First-principles data

| Crystal | Space group | System | experiment | Method | Modulus of elasticity in shear [GPa] | E [GPa] |
|---|---|---|---|---|---|---|
| Ge5As4 | C2/m | - | - | r2SCAN meta-GGA | 15 | 38 |
| CsBe2(BO3)F2 | R32 | - | - | r²SCAN+rVV10 | 38 | 94 |
| FNa$_{2}$O$_{5}$TaTi | Pc | - | - | r2SCAN meta-GGA | 87.5 | 212 |
| AuInY | P$\bar{6}$2m | nonmagnetic calculation | - | r2SCAN meta-GGA | 45 | 116 |
| Ag$_{9}$Au$_{4}$Li$_{3}$Te$_{8}$ | R3 | - | - | r²SCAN+rVV10 | 14 | 38 |
| alpha-Cr$_{2}$O$_{3}$ | - | - | shear modulus = 129 GPa, Young's modulus = 314 GPa (experimental value quoted through Pina et al.) | r²SCAN+U | 120.4 | 308 |
| CuFSeSr | P4/nmm | - | - | r²SCAN+rVV10 | 31 | 80 |
| Au$_{3}$CuLi$_{2}$Sn$_{2}$ | P3m1 | - | - | r2SCAN meta-GGA | 30 | 81 |